spinel CdCr2Se4: theory against experiment

Curie-Weiss temperature: measured: 204 K | calculated: r2SCAN meta-GGA 298 K; r2SCAN+rVV10 fit to orders 297 K
Lattice constant a: measured: 10.721 Å (spinel); 10.755 Å (spinel); 10.745 Å (spinel); 10.74 Å (cubic spinel, 300 K, X-ray diffraction) | calculated: DFT (PBEsol) 10.68 Å; HSE06 hybrid DFT 10.81 Å; vdW-DF-cx 10.73 Å; r2SCAN+rVV10 10.76 Å; DFT-LDA 10.55 Å; r2SCAN+D4 10.76 Å; revTPSS 10.77 Å; vdW-DF3-opt2 10.77 Å; OFR2 10.71 Å; MS2 10.77 Å; optB86b-vdW 10.78 Å; PBE0 10.8 Å; r2SCAN meta-GGA 10.81 Å; DFT (PBE) 10.86 Å
Bulk modulus: measured: 81 GPa (powder, 300 K, synchrotron XRD in helium) | calculated: r2SCAN meta-GGA 73.1 GPa; PBEsol, Reuss's bound at 300 K, on the crystal relaxed again in that 72.9 GPa; PBE0 73.5 GPa; r2SCAN+U 71 GPa; AM05 72 GPa; DFT-LDA 83 GPa; DFT (PBE) 66.3 GPa; BEEF-vdW 60.4 GPa; PET-OMat-S (machine-learned potential) 65.92 GPa; r2SCAN, Reuss's bound at 300 K 70.7 GPa; revPBE 60.7 GPa; HSE06 hybrid DFT 72.6 GPa; DFT (PBEsol) 75.7 GPa; r2SCAN+rVV10 76 GPa
Curie temperature: measured: 130 K (spinel); 129 K; 129.5 K (spinel) | calculated: r2SCAN fit to orders, Monte Carlo 169 K; r2SCAN+rVV10 fit to orders, Monte Carlo 164 K; r2SCAN meta-GGA 169 K
Debye temperature: measured: 237 K (polycrystal, calorimetric, low-temperature heat capacity) | calculated: DFT (PBEsol) 251 K; DFT-LDA 255 K; r2SCAN meta-GGA 263 K; revPBE 248 K; r2SCAN+D4 260 K; PBE0 272 K; B3LYP 273 K; RPBE 248 K; HSE06 hybrid DFT 271 K; optB88-vdW 245 K; DFT (PBE) 250 K; vdW-DF2 242 K; HSEsol 273 K; PBE+U 245 K
Electronic dielectric constant: measured: 11.3 (spinel, 80 K); 9 (spinel, 79 K); 11 (spinel, 295 K) | calculated: r2SCAN with independent particles and r2SCAN's gap, on the r2SCAN structure 10; HSEsol 8.95; B3LYP 8.96; r2SCAN and HSE06 8.77; revPBE 12.2; PBE0 8.53; r2SCAN shifted to the HSE06 gap 8.84; DFT (PBE) 12.6; PBE+U 11.9; RPBE 12.1; r2SCAN with independent particles and HSE06's gap, on the r2SCAN structure 8.84; HSE06 hybrid DFT 8.77; BLYP 12.5